Calculations on Cu4Ge2Sb5 [P3] (no spin) with r2SCAN+rVV10 yield a volume of 22.9 Å³ per atom. With r2SCAN meta-GGA, we obtain for monoclinic Ag2IrF6 [#12] a volume of 14.8 Å³ per atom. With r2SCAN meta-GGA, we obtain for orthorhombic MnCoAs [#62] a volume of 13.3 Å³ per atom. With rev-vdW-DF2, we obtain for trigonal BTe [#164] a volume of 21.0 Å³ per atom. With r2SCAN meta-GGA, we obtain for IrCoNi2Al4 [Pmm2] a volume of 12.1 Å³ per atom. With r2SCAN meta-GGA, we obtain for hexagonal Ra3GaN3 [#176] a volume of 25.2 Å³ per atom. Calculations on monoclinic ordered Cu2HgSi0.5Ge0.5S4 [#6] with HSE06 hybrid DFT yield a volume of 19.9 Å³ per atom. In experiments on LaInO3 (Pnma), the volume is 13.97 Å³/atom (295 K, diffraction). With r2SCAN meta-GGA, we obtain for hexagonal LaInO3 [#185] a volume of 15.7 Å³ per atom.